(NOF2)(BF4) (No. 5); r2SCAN+rVV10; formation energy: -1.68 eV per atom
MnO2 (No. 162); r2SCAN+U; formation energy: -1.76 eV per atom; vs experiment: MnO2 (P42/mnm): formation enthalpy -520 kJ/mol (298 K, Kubaschewski thermochemical tables)
Pa2Os2In (No. 127); DFT-r2SCAN; formation energy: -0.40 eV per atom
Nb3VTe8 (No. 187); DFT-PBEsol (remark: doubtful: it includes the strain energy of another functional's geometry); formation energy: -0.37 eV per atom
FrLi3Cl4 (Cmcm); DFT-r2SCAN; formation energy: -2.09 eV per atom
Ti4V3Mn5 (Amm2); DFT-r2SCAN; formation energy: -0.14 eV per atom
KTlCdTe2 (No. 12); r2SCAN+rVV10; formation energy: -0.69 eV per atom
Ca3Cu2O4Cl2 (No. 139); DFT-r2SCAN; formation energy: -2.23 eV per atom
MgZrSe2 (No. 194); revTPSS (remark: doubtful: it includes the strain energy of another functional's geometry); formation energy: -1.35 eV per atom
Sc4SnN3 (No. 194); DFT-r2SCAN; formation energy: -1.80 eV per atom
ordered Ba0.5Sr0.25Ca0.25S (No. 10); r2SCAN+rVV10; formation energy: -2.43 eV per atom
Zr2TiNiPd3As4 (Pm); DFT-r2SCAN; formation energy: -0.84 eV per atom
Cr2GaC (No. 194); DFT-r2SCAN; formation energy: -0.10 eV per atom
TiV2Ru (No. 216); SevenNet-0 (machine-learned potential); formation energy: -0.34 eV per atom
PdAg (Pm-3m); RPA@r2SCAN; formation energy: -0.03 eV per atom
LuH2Br (No. 166); r2SCAN+rVV10; formation energy: -1.20 eV per atom